Reported measurements

H7C2N (P21/c, Z = 4, 150 K, diffraction) | measured | volume of the unit cell 319.2 Å³